RhCu6Pt (#187)
functional: r²SCAN
elastic stiffness constant C33: 301.4 GPa
elastic stiffness constant C44: 40.08 GPa
VRH Poisson's ratio: 0.395
longitudinal sound speed in the polycrystalline material: 4.614 km/s
transverse elastic wave velocity in the polycrystal: 1.926 km/s
Θ_D (elastic): 280.8 K

half-Heusler TiCoSb (F-43m)
functional: PBE+D3
elastic stiffness constant C33: 286 GPa
elastic stiffness constant C44: 74.7 GPa
elastic stiffness constant C66: 74.7 GPa

Lu2O3 (#206)
functional: revPBE+D3
elastic stiffness constant C33: 228 GPa
elastic stiffness constant C44: 75.9 GPa
elastic stiffness constant C66: 75.9 GPa

hcp Tc
functional: PBE+D3
elastic stiffness constant C33: 586 GPa
elastic stiffness constant C44: 138 GPa
elastic stiffness constant C66: 140 GPa

YCu2 (#74)
functional: BEEF-vdW
elastic stiffness constant C33: 114 GPa
elastic stiffness constant C44: 18.5 GPa
elastic stiffness constant C66: 16.5 GPa

Ta2VSiC4 (#156)
functional: GGA-PBEsol
elastic stiffness constant C33: 333.9 GPa
elastic stiffness constant C44: 51.03 GPa
VRH Poisson's ratio: 0.352
longitudinal sound speed in the polycrystalline material: 6.113 km/s
transverse elastic wave velocity in the polycrystal: 2.919 km/s
Θ_D (elastic): 422.5 K

RbNaOsO4 (I-4)
functional: GGA-PBEsol
elastic stiffness constant C33: 24.79 GPa
elastic stiffness constant C44: 4.52 GPa
VRH Poisson's ratio: 0.330
longitudinal sound speed in the polycrystalline material: 2.466 km/s
transverse elastic wave velocity in the polycrystal: 1.243 km/s
Θ_D (elastic): 150.4 K

rock salt TiN (#225)
functional: rVV10
elastic stiffness constant C33: 561 GPa
elastic stiffness constant C44: 158 GPa
elastic stiffness constant C66: 158 GPa
experiment: C44 163 GPa (cubic)

Ca2YGa3 (#123)
functional: GGA-PBEsol
elastic stiffness constant C33: 77.74 GPa
elastic stiffness constant C44: 48.22 GPa
intraband plasma frequency ω_p (isotropic average): 4.648 eV
basal-plane Drude plasma energy ħω_p: 5.022 eV
direction-averaged ρλ: 16.67 10⁻¹⁶ Ω m²
ρλ figure of merit for basal-plane transport: 14.55 10⁻¹⁶ Ω m²

InAl4P3N2 (#160)
functional: GGA-PBEsol
elastic stiffness constant C33: 230.0 GPa
elastic stiffness constant C44: 37.56 GPa
VRH Poisson's ratio: 0.308
Vickers hardness (empirical model): 6.511 GPa
longitudinal sound speed in the polycrystalline material: 6.803 km/s
transverse elastic wave velocity in the polycrystal: 3.582 km/s

TaNb5N6 (#189)
functional: GGA-PBEsol
elastic stiffness constant C33: 667.3 GPa
elastic stiffness constant C44: 215.8 GPa
VRH Poisson's ratio: 0.241
longitudinal sound speed in the polycrystalline material: 8.095 km/s
transverse elastic wave velocity in the polycrystal: 4.729 km/s
Θ_D (elastic): 714.4 K

CuGa2PSe2 (#119)
functional: GGA-PBEsol
elastic stiffness constant C33: 107.5 GPa
elastic stiffness constant C44: 47.22 GPa
VRH Poisson's ratio: 0.293
longitudinal sound speed in the polycrystalline material: 4.885 km/s
transverse elastic wave velocity in the polycrystal: 2.641 km/s
Θ_D (elastic): 318.0 K

Hf3ZrSi2Te2 (#156)
functional: GGA-PBEsol
elastic stiffness constant C33: 179.5 GPa
elastic stiffness constant C44: 109.9 GPa
VRH Poisson's ratio: 0.271
longitudinal sound speed in the polycrystalline material: 4.564 km/s
transverse elastic wave velocity in the polycrystal: 2.560 km/s
Θ_D (elastic): 307.2 K

Sr4Au3Sb (#139)
functional: GGA-PBEsol
elastic stiffness constant C33: 72.80 GPa
elastic stiffness constant C44: 21.80 GPa
VRH Poisson's ratio: 0.288
longitudinal sound speed in the polycrystalline material: 3.040 km/s
transverse elastic wave velocity in the polycrystal: 1.659 km/s
Θ_D (elastic): 181.5 K

W2GaC (#194)
functional: GGA-PBEsol
elastic stiffness constant C33: 340.8 GPa
elastic stiffness constant C44: 145.2 GPa
VRH Poisson's ratio: 0.305
longitudinal sound speed in the polycrystalline material: 5.027 km/s
transverse elastic wave velocity in the polycrystal: 2.663 km/s
Θ_D (elastic): 376.0 K

MgSc2B6 (#191)
functional: GGA-PBEsol
elastic stiffness constant C33: 368.6 GPa
elastic stiffness constant C44: 151.6 GPa
VRH Poisson's ratio: 0.132
longitudinal sound speed in the polycrystalline material: 11.15 km/s
transverse elastic wave velocity in the polycrystal: 7.263 km/s
Θ_D (elastic): 1111 K

CeB6 (#221)
functional: AM05
elastic stiffness constant C33: 503 GPa
elastic stiffness constant C44: 72.7 GPa
elastic stiffness constant C66: 72.7 GPa
experiment: C44 81 GPa (experiment of Lüthi et al. 1984)

CaRu2GeP (I4mm)
functional: HSE
elastic stiffness constant C33: 158.4 GPa
elastic stiffness constant C44: 64.27 GPa
VRH Poisson's ratio: 0.228
longitudinal sound speed in the polycrystalline material: 5.805 km/s
transverse elastic wave velocity in the polycrystal: 3.447 km/s
Θ_D (elastic): 443.8 K

AuIn2 (Fm-3m)
functional: HSEsol
elastic stiffness constant C33: 104 GPa
elastic stiffness constant C44: 29.2 GPa
elastic stiffness constant C66: 29.2 GPa

BaScGeF (#129)
functional: HSE
elastic stiffness constant C33: 49.57 GPa
elastic stiffness constant C44: 20.16 GPa
VRH Poisson's ratio: 0.264
longitudinal sound speed in the polycrystalline material: 4.077 km/s
transverse elastic wave velocity in the polycrystal: 2.309 km/s
Θ_D (elastic): 259.9 K

Al3MoRu2 (#123)
functional: r²SCAN
elastic stiffness constant C33: 296.1 GPa
elastic stiffness constant C44: 129.9 GPa
VRH Poisson's ratio: 0.277
longitudinal sound speed in the polycrystalline material: 6.785 km/s
transverse elastic wave velocity in the polycrystal: 3.768 km/s
Θ_D (elastic): 519.7 K

rhombohedral Sb2Te3
functional: r²SCAN
elastic stiffness constant C33: 18.7 GPa
elastic stiffness constant C44: 10.3 GPa
elastic stiffness constant C66: 25.7 GPa

Ru4AuGa5 (#123)
functional: GGA-PBEsol
elastic stiffness constant C33: 291.0 GPa
elastic stiffness constant C44: 54.65 GPa
VRH Poisson's ratio: 0.349
longitudinal sound speed in the polycrystalline material: 5.048 km/s
transverse elastic wave velocity in the polycrystal: 2.433 km/s
Θ_D (elastic): 338.6 K

V3S2 (#139)
functional: rVV10
elastic stiffness constant C33: 65.83 GPa
elastic stiffness constant C44: 15.61 GPa
VRH Poisson's ratio: 0.245